crystal, space group, case, experimental value, theory, remark, result
Bi₂TmCs₃Se₆, C2/m, -, -, r2SCAN+rVV10, 4f levels left out, convex hull distance ΔE_hull 0.0 meV atom⁻¹; ρ_calc 6.18 g/cm3; SOC-corrected formation energy -1.248 eV/atom
europium(II) titanate (EuTiO₃), Pm3̄m, -, "Young's modulus = 280 GPa (from the resonant ultrasound elastic moduli of Li et al.), C11 = 307.2 GPa (cubic perovskite, single crystal, 288 K, resonant ultrasound spectroscopy), C12 = 107.1 GPa (at 288 K, by resonant ultrasound spectroscopy, on a single crystal)", DFT (PBEsol), -, isotropic modulus of rigidity 107 GPa; Young's modulus (isotropic average) 272 GPa; polycrystalline Poisson's ratio ν 0.266; elastic stiffness coefficient c11 367 GPa; elastic stiffness coefficient c12 107 GPa; elastic stiffness coefficient c13 107 GPa
Ruddlesden–Popper SRO327, I4/mmm, -, -, DFT (r2SCAN), -, Fermi-level DOS projected onto Sr 4d orbitals (per eV per Sr atom) 0.021; Fermi-level DOS projected onto Ru 4d orbitals (per eV per Ru atom) 0.69; Fermi-level DOS projected onto O 2p orbitals (per eV per O atom) 0.085
Ga(001)/ε-GaSe(0001) junction, -, -, -, r2SCAN+rVV10, -, shortest interatomic distance across the interface 3.13 Å; interfacial dipole energy 0.09 eV
Cd3Zn3S2Te4, Cm, "+1.5% biaxial strain in the (001) plane, other dimensions held", -, DFT (r2SCAN), -, E(ε) − E(0) 4.410 meV atom⁻¹; average in-plane stress (tensile positive) 1.592 GPa
CuBaSb, P6₃/mmc, +1.5% (101̄0) biaxial strain, -, hybrid DFT (HSE06), doubtful: the gap is so narrow that the bands may be crossed or inverted, calculated min. direct gap 0.513 eV
antigorite m = 17 (Mg₄₈Si₃₄O₁₄₇H₆₂), -, -, "formation enthalpy = -70905 kJ/mol (antigorite, 298 K, natural sample B, slight iron content, drop solution calorimetry)", r2SCAN+D4, -, ΔHf -2.5 eV/atom
LaCrOSe2, C2/m, -, -, DFT (r2SCAN), -, "normalized volume derivative of the magnetic moment, (V/M)(dM/dV) 0.43; bulk modulus (K) 95.7 GPa"
MgW2O6, Pmn21, -, -, r2SCAN+U and HSE06, -, "band center of the strongest IR absorption 621 1/cm; intensity of the strongest IR band 2820 km/mol; total integrated IR intensity 15419 km/mol; ωLO,max 866 1/cm"
Zn₄Cd₂S₂TeSe₃, C2, -, -, DFT (PBEsol), without LO-TO splitting, highest phonon wavenumber at q = 0 (without LO–TO splitting) 287 1/cm
CeNaS₂, R3̄m, -, -, DFT (r2SCAN), -, minimum Ce–S interatomic distance 2.87 Å; minimum Na–S interatomic distance 2.98 Å
Nb₂C(100)/Nb₃Ge(100) junction, -, -, -, r2SCAN+rVV10, -, work per unit area to separate the interface into two free surfaces 4.77 J/m^2; shortest interatomic distance across the interface 2.19 Å; Φ(Nb₂C) − Φ(Nb₃Ge) -0.13 eV